Simulation summary

triclinic CuWO$_{4}$ (P$\bar{1}$) by HSE06 → size of the largest magnetic moment inside any copper atomic sphere 0.77 μB; vs experimental value: ordered moment = 0.67 μB (triclinic cuproscheelite, for Cu)
orthorhombic SrBi$_{2}$Ta$_{2}$O$_{9}$ (Cmc2$_{1}$), vanadium replacing Ta by r²SCAN with HSE06 band edges (remark: further charges may be stable) → PL band width W(300 K) for hole capture by the -1 state 0.65 eV
Cd$_{2}$Sn$_{4}$Zn$_{2}$O$_{7}$N (P1), close dopant pair by r²SCAN+rVV10 → theoretical largest E$_{g}$ near the Fermi energy 0.933 eV, theoretical energy separation between the highest filled and lowest empty states 0.933 eV
Mo3Sb7 (Im-3m) by r²SCAN0 → formation enthalpy -0.04 eV atom⁻¹
Sr$_{4}$CoRuO$_{8}$ (Cmmm) by r²SCAN+U → shortest Ru–O bond length 1.93 Å, shortest Co–O bond length 1.94 Å, shortest Sr–O bond length 2.45 Å
Pb$_{2}$In$_{2}$O$_{5}$ (P4/mmm), same cell size and shape as Ba$_{2}$In$_{2}$O$_{5}$ by PBEsol → lowest Γ-point phonon frequency excluding acoustic modes (imaginary reported as negative) -161.9 cm⁻¹
PuI$_{4}$ (P$\bar{1}$) by r²SCAN+rVV10 → Pu 6d orbital occupancy per atom 2.3, Pu 5f orbital occupancy per atom 5.1, occupied Pu 5f band centre relative to the VBM -1.45 eV, I 5p orbital occupancy per atom 5.1, occupied I 5p band centre relative to the VBM -1.64 eV
Rb$_{2}$AgPbCl$_{6}$ (P2$_{1}$/c) by r²SCAN+rVV10 → theoretical E$_{gap}$ with SO coupling 0.00 eV
C$_{13}$H$_{9}$AlBCl$_{6}$N (P$\bar{1}$) by r²SCAN+rVV10 → shortest H–C bond length 1.08 Å, d$_{NN}$(C–C) 1.37 Å, shortest N–C bond length 1.38 Å, shortest N–B bond length 1.50 Å, shortest B–Cl bond length 1.72 Å, shortest Al–Cl bond length 2.13 Å
CuMn$_{2}$O$_{5}$ (C2/c) by r²SCAN+U → local magnetic moment on Cu -0.65 μB, local magnetic moment on Mn 2.57 μB
TlNiAsO4 (R-3) by r²SCAN+U → formation enthalpy -1.37 eV atom⁻¹
Ti$_{2}$Zn$_{2}$Al$_{7}$ (C2/m) by r2SCAN → CIE 1976 lightness 80, a* value 1, color parameter b* 2, chroma in the CIE L*a*b* colour space 2
BaNb$_{2}$Co$_{2}$As$_{4}$ (P2$_{1}$/m) by r2SCAN (remark: the magnetic order is undecided) → maximum local moment m$_{max}$ 1.15 μB, spontaneous magnetization 0.00 T, unsigned degree of spin polarisation at E$_{F}$ 0.00 %, lowest energy among non-FM spin configurations, referenced to FM -2 meV per magnetic atom
Ta4Mo2Ga3C3 (C2/c) by r2SCAN → cell volume per atom 13.9 A^3/atom
AgAuZn (Imm2) by r2SCAN → average interband contribution to Im(ε) in the 800–2500 nm range 21
FeCo$_{4}$Ni$_{4}$ (I4/mmm) by r2SCAN → spontaneous magnetization 1.54 T, spin polarisation at the Fermi level -73 %